First-principles data

Crystal  Space group  Case  Theory  Remark  Result  observed
Ba2Ag4InSi3  P-4m2, #115  -  AM05  -  density of states within about 0.2 eV of the Fermi level 0.478 states/eV per atom  -
VNi15Al4  P4/mmm, #123  -  DFT (r2SCAN)  the magnetic order is undecided  largest atomic moment 0.38 μB; magnetisation 0.14 T; size of the spin polarisation at Fermi level 64 %; lead of parallel spins over the best other order 0.0 meV per magnetic atom  -
Fe4Sb3  C2/m, #12  -  DFT (r2SCAN)  -  magnetisation 0.97 T; spin polarisation at Fermi level -19 %  -
RbYTe2  R-3m, #166  -  DFT (r2SCAN)  -  formation energy -1.68 eV/atom  -
Rb2TiF6  P63mc, #186  -  DFT (r2SCAN)  -  mean phonon frequency (Rb) 78 cm-1; mean phonon frequency (Ti) 362 cm-1; mean phonon frequency (F) 273 cm-1  -
Cs2SiBr6  Fm-3m  -  r2SCAN+rVV10  -  electron density of states mass 0.45 m_e; effective density of conduction states at 300 K 7.6e+18 per cm³; distance to the next conduction band 3.65 eV; hole mass 1.8 m_e; hole density of states mass 6.4 m_e; effective density of valence states at 300 K 4.1e+20 per cm³  -
Pd4AuSn  C2/m, #12  -  HSEsol  -  computed band gap 0.00 eV  -
ZrB12  Fm-3m  -  DFT (PBEsol)  -  computed band gap 0.00 eV  band gap 0 eV (a metal, no gap)
Im-3m Nb(110) on I222 Ag2BaSnSe4(010)  -  -  r2SCAN+rVV10  -  shortest distance across 2.56 Å; interface dipole -0.223 eV  -
CuZnPdO4  Imma, #74  -  DFT (r2SCAN)  -  shear modulus 52.8 GPa; Young's modulus 143 GPa; Poisson ratio 0.36; density 6.52 g/cm³; hydrostatic bulk modulus 168 GPa; universal anisotropy index 0.61  -
ZrInGa2  P4/mmm, #123  -  DFT (r2SCAN)  -  plasma frequency 6.65 eV; rms Fermi velocity 8.95 ×10⁵ m/s; resistivity times mean free path 10.7 ×10⁻¹⁶ Ω m²; lowest plasma frequency 6.29 eV; highest plasma frequency 6.82 eV; resistivity times mean free path along best axis 10.1 ×10⁻¹⁶ Ω m²  -
InTaS2  P-6m2, #187  -  DFT (r2SCAN)  -  states at the Fermi level 0.34 per eV per atom  -
W5Si3 (101) (W5Si3 structure)–Pd (001) interface  -  -  r2SCAN+rVV10  this method failed its lab check  work of separation 4.44 J/m²; work of adhesion (at most twice the metal's surface energy) 4.20 J/m²; contact angle 0 degrees  -
BaSbO(BO3)  Pnma  Sb on Ba's site, in the growth that favours it most  r2SCAN with HSE06 band edges  -  formation energy with Fermi level at valence band top (charge +1) -1.65 eV; formation energy with Fermi level at valence band top (charge 0) 1.94 eV; formation energy with Fermi level at valence band top (charge -1) 4.78 eV; formation energy with Fermi level at valence band top (charge -2) 8.12 eV  -
RhIrCuSi  F-43m, #216  -  DFT (r2SCAN)  -  bulk modulus 269 GPa  -
VW4Mo4  Fmmm, #69  -  DFT (r2SCAN)  -  formation energy -0.05 eV/atom  -